Crystal  Space group  Case  Functional  Remark  V/N [Å^3/atom]  measured
trigonal NpNaRbBr<sub>6</sub>  P-31c, No. 163  -  r2SCAN+rVV10  -  37.5  -
monoclinic C<sub>4</sub>H<sub>8</sub>Cl<sub>3</sub>NO  Cc, No. 9  -  r2SCAN+rVV10  -  11.9  volume 12.95 Å³/atom (185 K, diffraction)
monoclinic Pb<sub>4</sub>Al<sub>4</sub>Sc<sub>3</sub>Y  Cm, No. 8  -  r²SCAN  -  23.0  -
In4Al2AsBi5  P3m1  -  GGA-PBEsol  -  34.2  -
Ta5Bi  Cmmm  -  HSE  -  18.8  -
Tl4CeBi3S8  R-3m  -  r2SCAN+rVV10  -  27.1  -
ScAlGe  Cmcm  -  r²SCAN  -  17.9  -
C8H20AuF6N4P  C2/m  at 1 GPa  HSE06+D3  -  8.7  C8H20AuF6N4P (C2/m) at ambient pressure: volume 9.40 Å³/atom (90 K, diffraction)
monoclinic WCa<sub>2</sub>O<sub>5</sub>  C2, No. 5  -  r²SCAN  -  15.0  -
trigonal AcSiBO<sub>5</sub>  P3<sub>1</sub>21, No. 152  -  r²SCAN  -  12.1  -
cubic PtTa<sub>3</sub>N  Pm-3m, No. 221  -  GGA-PBEsol  -  14.6  -
monoclinic ZnCo<sub>3</sub>B<sub>2</sub>  C2/m, No. 12  -  r²SCAN  -  9.1  -
monoclinic ZrAc<sub>2</sub>CaO<sub>6</sub>  P2<sub>1</sub>/c, No. 14  -  r²SCAN  -  15.3  -
TaRhSi  P21/m  -  r²SCAN  -  14.5  TaRhSi (Pnma): volume 14.51 Å³/atom (diffraction)
triclinic CrSr<sub>2</sub>N<sub>3</sub>  P-1, No. 2  -  r²SCAN  -  15.6  volume 15.60 Å³/atom (173 K, diffraction)
Li4Ni3Mn3W2O16  Cm  -  r2SCAN+U  -  10.2  -
hexagonal VNb<sub>2</sub>Ba<sub>3</sub>O<sub>9</sub>  P6<sub>3</sub>mc, No. 186  -  r²SCAN  -  14.0  -
tetragonal SnAl<sub>4</sub>Pt<sub>3</sub>La<sub>2</sub>  P-4m2, No. 115  -  r²SCAN  -  20.4  -
trigonal Ga<sub>2</sub>Au<sub>2</sub>ScCa  P-3m1, No. 164  at a pressure of 8 GPa  HSE  -  18.5  -
rhombohedral Zn<sub>8</sub>VZr<sub>3</sub>  R3m, No. 160  -  r²SCAN  -  15.9  -
Cd2Sn2SiO8  C2/m  at 5 GPa  GGA-PBEsol  -  12.3  -
orthorhombic BiGaPd<sub>2</sub>  Pmmn, No. 59  -  r²SCAN  -  19.3  -
monoclinic Eu<sub>5</sub>Li<sub>2</sub>O<sub>8</sub>  C2/m, No. 12  -  r²SCAN  -  13.2  -
orthorhombic InHg<sub>2</sub>RbS<sub>4</sub>  I222, No. 23  -  r2SCAN+rVV10  -  27.8  -
silver manganese fluoride (AgMnF6)  P-1  -  r2SCAN+U  -  12.7  -
rhombohedral NpLu<sub>6</sub>O<sub>12</sub>  R-3, No. 148  -  r²SCAN  -  13.3  -
orthorhombic ZnPd<sub>3</sub>Ba<sub>3</sub>  Cmcm, No. 63  -  r²SCAN  -  27.9  -
orthorhombic Cr<sub>4</sub>HfSc  F222, No. 22  -  r²SCAN  -  17.2  -
rhombohedral CoMo  R-3m, No. 166  -  N12  not the ground state  12.9  -
trigonal Zn<sub>2</sub>SSe  P3m1, No. 156  [0001] axis strained uniaxially by +2.25%  DFT-LDA  -  20.2  -
SrPtAs  P-6m2  -  MACE-MPA-0 (machine-learned potential)  -  23.8  -
cubic ZnNiHfMg  F-43m, No. 216  -  GGA-PBEsol  -  15.5  -